According to r2SCAN meta-GGA, Ag_Ir (6-fold site) in Ir7Sc4Ge6 [Im-3m, cubic] (7.14% Ag) has a length of lattice vector a of 8.189 Å, an average of the 6 shortest interatomic distances from the doping site of 2.650 Å and a change in average atomic volume of 1.580 %.

At the r2SCAN meta-GGA level, Ni2NbTaSi2 [Pmn21, orthorhombic] (at 12 GPa) shows a length of lattice vector a of 3.614 Å, a b of 6.097 Å, a unit-cell edge length c of 6.917 Å, a crystal density of 9.748 g/cm3, an average nearest-neighbor distance of 2.360 Å and a minimum first-shell distance around Si of 2.244 Å.

When TlAsS2 (phase not stated) is measured, the density is 5.53 g/cm³. According to r2SCAN+rVV10, TlAsS2 [P-1, triclinic] has a length of lattice vector a of 5.986 Å, a b of 6.104 Å, a unit-cell edge length c of 6.613 Å, a crystal density of 5.482 g/cm3, an average nearest-neighbor distance of 2.450 Å and a mean spacing of neighbouring layers of 5.697 Å.

Measurements on CaSiN2 (Pbca) find a = 5.123, b = 10.207, c = 14.823 Å (150 K, diffraction, on the paper's own axes). According to PBE+D3, orthorhombic CaSiN2 has a length of lattice vector a of 5.097 Å, a b of 10.150 Å and a unit-cell edge length c of 14.815 Å.

According to r2SCAN meta-GGA, Pt_Au (site 1 of 3) in In3Au4MgSr2 [C222, orthorhombic] (1 in 12) has a length of lattice vector a of 6.622 Å, a b of 6.601 Å, a unit-cell edge length c of 11.28 Å, an average of the 4 shortest interatomic distances from the doping site of 2.678 Å and a change in average atomic volume of -0.676 %.

According to HSE06 hybrid DFT, PdCsC2N2Br [I4/mmm, tetragonal] (at 8 GPa) has a length of lattice vector a of 7.050 Å, a unit-cell edge length c of 11.55 Å, a crystal density of 4.297 g/cm3, an average nearest-neighbor distance of 1.845 Å, a minimum first-shell distance around C of 1.149 Å and a first-shell C bond distance (max.) of 1.149 Å.

According to r2SCAN meta-GGA, PtRhIrTi [Pmmm, orthorhombic] (+1.5% uniaxial strain along [100]) has a length of lattice vector a of 3.867 Å, a b of 3.844 Å, a unit-cell edge length c of 3.884 Å, a crystal density of 15.48 g/cm3, an average nearest-neighbor distance of 2.726 Å and a minimum first-shell distance around Pt of 2.726 Å.

At the HSE06 hybrid DFT level, ScIn3AlN5 [R3m] (+1% uniaxial strain along [1-100]) shows a length of lattice vector a of 3.444 Å, a unit-cell edge length c of 42.03 Å, a crystal density of 5.654 g/cm3, an average nearest-neighbor distance of 2.061 Å, a minimum first-shell distance around Al of 1.875 Å and a first-shell Al bond distance (max.) of 2.068 Å.

At the DFT (PBEsol) level, Zn_Pd in Cu4PdEr [F-43m, cubic] (1 in 4) shows a length of lattice vector a of 6.956 Å, an average of the 16 shortest interatomic distances from the doping site of 2.914 Å and a change in average atomic volume of 0.082 %.

According to DFT (PBEsol), NiCoY2B2N2 [P-4m2, tetragonal] has a length of lattice vector a of 3.451 Å and a unit-cell edge length c of 7.416 Å.

Experiment gives unstrained SnS2 (2H, P-3m1) a = 3.647, c = 5.899 Å. Experiment gives unstrained SnS2 (hexagonal, P-3m1) a density of 4.5 g/cm³. At the r2SCAN+D3(BJ) level, berndtite (SnS2) [P-3m1, trigonal] (-3% uniaxial strain along [1-100]) shows a length of lattice vector a of 3.584 Å, a unit-cell edge length c of 5.991 Å, a crystal density of 4.470 g/cm3, an average nearest-neighbor distance of 2.531 Å, a minimum first-shell distance around S of 2.531 Å and a first-shell S bond distance (max.) of 2.572 Å.

At the DFT (PBEsol) level, InGaS2 [C2/c] shows a length of lattice vector a of 9.791 Å, a b of 7.958 Å, a unit-cell edge length c of 5.983 Å, a crystal density of 4.436 g/cm3, an average nearest-neighbor distance of 2.454 Å and a β angle of the conventional unit cell of 127.0 °.

At the r2SCAN meta-GGA level, Cl_I (site 2 of 3) in La6Ge3I5 [P-1, triclinic] (1 in 10) shows a length of lattice vector a of 4.453 Å, a b of 10.01 Å, a unit-cell edge length c of 12.16 Å, an average of the 3 shortest interatomic distances from the doping site of 2.955 Å and a change in average atomic volume of -0.454 %.

As measured, WPbO4 (I41/a) has a = 5.445, c = 12.05 Å (scheelite). According to r2SCANh, scheelite-type WPbO4 has a length of lattice vector a of 5.476 Å and a unit-cell edge length c of 12.008 Å.

According to revPBE+D3, Ga2BaGe2O8 [P21/c, monoclinic] has a length of lattice vector a of 8.941 Å, a b of 10.014 Å, a unit-cell edge length c of 9.236 Å and a β angle of 90.19 °.

According to r2SCAN meta-GGA, Cd2AuAg3O8 [P-1, triclinic] has a length of lattice vector a of 5.900 Å, a b of 5.903 Å, a unit-cell edge length c of 6.510 Å, a crystal density of 8.277 g/cm3, an average nearest-neighbor distance of 2.056 Å and a minimum first-shell distance around Ag of 2.000 Å.

According to r2SCAN meta-GGA, InBi2S4Cl [C2/m, monoclinic] has a length of lattice vector a of 12.53 Å, a b of 3.916 Å, a unit-cell edge length c of 8.846 Å, a crystal density of 5.971 g/cm3, an average nearest-neighbor distance of 2.699 Å and a β angle of the conventional unit cell of 116.9 °.

At the DFT (PBEsol) level, Fe2SiGe [P21] shows a length of lattice vector a of 4.506 Å, a b of 4.505 Å, a unit-cell edge length c of 4.512 Å, a crystal density of 7.702 g/cm3, an average nearest-neighbor distance of 2.302 Å and a β angle of the conventional unit cell of 90.64 °.

According to r2SCAN meta-GGA, Nb substituting for Ta in TaIrCo [P63/mmc] (25% Nb) has a length of lattice vector a of 4.232 Å, a unit-cell edge length c of 5.336 Å, an average of the 11 shortest interatomic distances from the doping site of 2.671 Å and a change in average atomic volume of 0.075 %.

According to r2SCAN+D3(BJ), SnZr2SSe5 [Cm, monoclinic] (+1.6% biaxial strain in the (001) plane) has a length of lattice vector a of 6.683 Å, a b of 11.51 Å, a unit-cell edge length c of 6.142 Å, a crystal density of 5.116 g/cm3, an average nearest-neighbor distance of 2.642 Å and a minimum first-shell distance around S of 2.539 Å.

Experimentally, C6Al2Cl10N2S4 (P-1) has a = 7.202, b = 7.229, c = 11.284 Å (293 K, X-ray diffraction, on the paper's own axes). According to HSE06+D3, C6Al2Cl10N2S4 [P-1, triclinic] has a length of lattice vector a of 7.243 Å, a b of 7.336 Å, a unit-cell edge length c of 11.34 Å, a crystal density of 1.911 g/cm3, an average nearest-neighbor distance of 1.758 Å and a minimum first-shell distance around S of 1.544 Å.

At the r2SCAN meta-GGA level, CoWZrSi2 [F222, orthorhombic] shows a length of lattice vector a of 5.290 Å, a b of 5.293 Å, a unit-cell edge length c of 10.88 Å, a crystal density of 8.510 g/cm3, an average nearest-neighbor distance of 2.477 Å and a W–neighbour distance averaged over the 8 closest atoms of 2.542 Å.

At the r2SCAN meta-GGA level, Ga2Na2OSe3 [C2, monoclinic] (-1% uniaxial strain along [010]) shows a length of lattice vector a of 10.51 Å, a b of 6.321 Å, a unit-cell edge length c of 6.138 Å, a crystal density of 4.088 g/cm3, an average nearest-neighbor distance of 2.196 Å and a minimum first-shell distance around Se of 2.392 Å.

In experiments on ScPrO3 (Pnma), a = 5.78, b = 8.025, c = 5.608 Å (diffraction, on the paper's own axes). At the DFT (PBE) level, ScPrO3 [Pnma, orthorhombic] shows a length of lattice vector a of 5.842 Å, a b of 8.105 Å and a unit-cell edge length c of 5.639 Å.

According to rev-vdW-DF2, PbSnTe2 [Amm2] has a length of lattice vector a of 4.644 Å, a b of 4.526 Å, a unit-cell edge length c of 12.49 Å, a crystal density of 7.349 g/cm3 and an average nearest-neighbor distance of 2.995 Å.

At the r2SCAN meta-GGA level, Al7P5As2 [R3m, rhombohedral] shows a length of lattice vector a of 3.914 Å, a unit-cell edge length c of 67.12 Å, a crystal density of 2.762 g/cm3 and an average nearest-neighbor distance of 2.385 Å.

According to r2SCAN meta-GGA, AgScSnO4 [I-4] has a length of lattice vector a of 5.212 Å, a unit-cell edge length c of 9.248 Å, a crystal density of 4.436 g/cm3 and an average nearest-neighbor distance of 2.016 Å.

According to r2SCAN meta-GGA, Zn2Cd3MgO6 [P3m1, trigonal] has a length of lattice vector a of 3.395 Å, a unit-cell edge length c of 16.77 Å, a crystal density of 5.834 g/cm3 and an average nearest-neighbor distance of 2.031 Å.

At the HSE06 hybrid DFT level, AlRbSbH [R3m, rhombohedral] shows a length of lattice vector a of 4.394 Å, a unit-cell edge length c of 19.84 Å, a crystal density of 3.533 g/cm3, an average nearest-neighbor distance of 2.215 Å and a shortest interatomic distance of 1.658 Å.

According to HSE06 hybrid DFT, TiK2Br4I2 [C2/m, monoclinic] (at 3 GPa) has a length of lattice vector a of 12.86 Å, a b of 7.112 Å, a unit-cell edge length c of 7.195 Å, a crystal density of 4.268 g/cm3, an average nearest-neighbor distance of 2.720 Å and a minimum first-shell distance around I of 2.727 Å.

Measurements on ZnKB3O6 (P-1) find a = 6.744, b = 6.926, c = 7.072 Å (triclinic, edge-sharing BO4, 298 K, powder XRD, on the paper's own axes). According to HSE06 hybrid DFT, ZnKB3O6 [P-1, triclinic] has a length of lattice vector a of 6.865 Å, a b of 6.894 Å and a unit-cell edge length c of 7.069 Å.

According to r2SCAN meta-GGA, GaAlPt2Rh [Cmmm, orthorhombic] has a length of lattice vector a of 2.932 Å, a b of 16.82 Å, a unit-cell edge length c of 5.926 Å, a crystal density of 13.41 g/cm3, an average nearest-neighbor distance of 2.555 Å and a minimum first-shell distance around Al of 2.546 Å.